Simulation summary

formula; symmetry; functional; remark; result; experimental value
HfNbCoSi2; C2/m; hybrid DFT (HSE06); -; sizes of the largest moments within atomic spheres (Co) 1.28 μB; -
thallium nickel oxide (TlNiO3); Pnma, No. 62; hybrid DFT (HSE06); -; sizes of the largest moments within atomic spheres (Ni) 1.20 μB; -
V2O4H; Pm, No. 6; hybrid DFT (HSE06); -; sizes of the largest moments within atomic spheres (V) 1.49 μB; -
chromium titanium oxide (CrTiO3); P1, No. 1; hybrid DFT (HSE06); -; "sizes of the largest moments within atomic spheres (Cr) 2.45 μB; sizes of the largest moments within atomic spheres (Ti) 0.65 μB"; -
silver nickel rhodium oxide (Ag2NiRhO4); P2/m, No. 10; hybrid DFT (HSE06); -; "sizes of the largest moments within atomic spheres (Ni) 1.61 μB; sizes of the largest moments within atomic spheres (Rh) 0.47 μB"; -
BiFe6O26P6; Pm, No. 6; hybrid DFT (HSE06); -; "sizes of the largest moments within atomic spheres (Fe) 3.99 μB; sizes of the largest moments within atomic spheres (O) 0.15 μB"; -
silver manganese fluoride (Ag2MnF8); C2/m, No. 12; hybrid DFT (HSE06); -; "sizes of the largest moments within atomic spheres (Mn) 2.54 μB; sizes of the largest moments within atomic spheres (Ag) 0.60 μB; sizes of the largest moments within atomic spheres (F) 0.16 μB"; -
C7H4CuN4O3; P-1, No. 2; hybrid DFT (HSE06); -; sizes of the largest moments within atomic spheres (Cu) 0.79 μB; -
rubidium silver iridium fluoride (RbAgIrF6); C2, No. 5; hybrid DFT (HSE06); -; sizes of the largest moments within atomic spheres (Ir) 0.54 μB; -
rubidium sodium cerium fluoride (Rb2NaCeF8); I-4m2, No. 119; hybrid DFT (HSE06); -; sizes of the largest moments within atomic spheres (F) 0.14 μB; -
Ba2Ir3O8; C2/m; hybrid DFT (HSE06); -; "sizes of the largest moments within atomic spheres (Ir) 0.43 μB; sizes of the largest moments within atomic spheres (O) 0.14 μB"; -
magnesium zinc cobalt oxide (Mg30ZnCoO32); P4/mmm, No. 123; hybrid DFT (HSE06); -; sizes of the largest moments within atomic spheres (Co) 2.61 μB; -
TlMnInBr6; P-31c; hybrid DFT (HSE06); -; sizes of the largest moments within atomic spheres (Mn) 4.56 μB; -
MnTlSbCl6; P312, No. 149; hybrid DFT (HSE06); -; sizes of the largest moments within atomic spheres (Mn) 4.50 μB; -
C13H15CuN3O5; Pc, No. 7; hybrid DFT (HSE06); -; sizes of the largest moments within atomic spheres (Cu) 0.73 μB; -
ZnVO7Se2; P21/c, No. 14; hybrid DFT (HSE06); -; "sizes of the largest moments within atomic spheres (V) 0.71 μB; sizes of the largest moments within atomic spheres (O) 0.10 μB"; -
Cu6MgO8; Fm-3m; hybrid DFT (HSE06); -; sizes of the largest moments within atomic spheres (Cu) 0.69 μB; -
potassium copper magnesium chloride (K3Cu2MgCl9); P-3m1, No. 164; hybrid DFT (HSE06); -; sizes of the largest moments within atomic spheres (Cu) 0.70 μB; -
MoCs2I5Br; I4mm, No. 107; hybrid DFT (HSE06); -; sizes of the largest moments within atomic spheres (Mo) 1.76 μB; -
neodymium ytterbium sulfide (NdYbS3); Cmcm, No. 63; hybrid DFT (HSE06); 4f moments left out; sizes of the largest moments within atomic spheres (Yb) 0.97 μB; -
BaV3(BO3)4; P1; hybrid DFT (HSE06); -; sizes of the largest moments within atomic spheres (V) 1.50 μB; -
sodium uranium oxide (Na2UO3); C2/m, No. 12; hybrid DFT (HSE06); -; sizes of the largest moments within atomic spheres (U) 1.67 μB; -
perovskite CuSeO3; -; hybrid DFT (HSE06); -; "sizes of the largest moments within atomic spheres (Cu) 0.75 μB; sizes of the largest moments within atomic spheres (O) 0.10 μB"; CuSeO3 (P21/c): ordered moment = 0.73 μB (for Cu, the larger of two copper sites' moments, at 1.5 K, by neutron diffraction, on a powder and a single crystal)
cobalt manganese aluminum oxide (CoMnAlO4); P4122, No. 91; hybrid DFT (HSE06); -; "sizes of the largest moments within atomic spheres (Mn) 3.35 μB; sizes of the largest moments within atomic spheres (Co) 2.60 μB"; -
CeVO3; P21/c; hybrid DFT (HSE06); -; "sizes of the largest moments within atomic spheres (V) 1.49 μB; sizes of the largest moments within atomic spheres (Ce) 0.94 μB"; CeVO3 (distorted perovskite, Pnma): ordered moment = 1.2 μB (for V, 4.2 K, neutron diffraction)
calcium yttrium manganese oxide (Ca3YMn4O12); Pm, No. 6; hybrid DFT (HSE06); -; sizes of the largest moments within atomic spheres (Mn) 2.90 μB; -
tin vanadium fluoride (Sn2VF8); C2/m, No. 12; hybrid DFT (HSE06); -; sizes of the largest moments within atomic spheres (V) 0.77 μB; -
PtRhF6; C2; hybrid DFT (HSE06); -; sizes of the largest moments within atomic spheres (Pt) 0.55 μB; -
Ti3Cu3La3Sr6O20; Cm, No. 8; hybrid DFT (HSE06); -; "sizes of the largest moments within atomic spheres (Cu) 1.00 μB; sizes of the largest moments within atomic spheres (O) 0.16 μB"; -
MnCs2GeCl6; Fm-3m, No. 225; hybrid DFT (HSE06); -; sizes of the largest moments within atomic spheres (Mn) 4.47 μB; -
Mn2ZrWO8; Cmmm; hybrid DFT (HSE06); -; sizes of the largest moments within atomic spheres (Mn) 3.36 μB; -
lithium strontium ruthenium fluoride (LiSrRuF6); P312, No. 149; hybrid DFT (HSE06); -; sizes of the largest moments within atomic spheres (Ru) 0.67 μB; -